Formula	Space group	System	experiment	Functional	Result
CrFO	Pnma, orthorhombic	-	-	r2SCAN+U	density 4.33 g/cm^3; energy above the lowest-energy combination of other phases 91 meV/atom
half-Heusler NiSbY	-	at 3 GPa	NiSbY (F-43m) at ambient pressure: thermal conductivity 2.3 W/(m K) (300 K, lattice part)	DFT-PBEsol	lowest zone-center optical phonon frequency (negative if imaginary) 182.9 cm^-1; κl,avg (300 K) 11.24 W/m·K; isotopically pure lattice thermal conductivity κ_pure at 300 K, averaged over x, y and z 11.58 W/m·K
Al2RhTi	P4/mmm, tetragonal	on the lattice of TiAgAl2	-	DFT-PBEsol	lowest zone-center optical phonon frequency (negative if imaginary) 86.76 cm^-1
BeFH	P32, trigonal	-	-	r2SCAN+rVV10	E_form -1.8 eV/atom
C5Si3Ti2	Cm, monoclinic	boron-on-carbon substitution (B_C) (site 1 of 5), 1 in 15	-	DFT-PBEsol	lattice parameter a 10.54 Å; cell parameter along the b axis 3.179 Å; cell parameter along the c axis 7.808 Å; average distance from the impurity site to the 4 nearest atoms 2.029 Å; per-atom volume change ΔV/V0 1.193 %
nickeline (AsNi)	-	-	-	DFT-r2SCAN	photon-energy span of the hyperbolic band 0.00 eV; CIELAB chroma C*ab 18; lightness L* 83; color coordinate a* -2; yellowness (b*) 18; minimum plasma energy over polarizations 6.53 eV
Ag2InLu	Fm-3m, cubic	-	-	DFT-r2SCAN	calculated electronic band gap 0.0 eV
Hg2Zn2S3Se	P3m1	-	-	GLLB-SC	reciprocal of the direction-averaged inverse hole effective mass 0.260 m0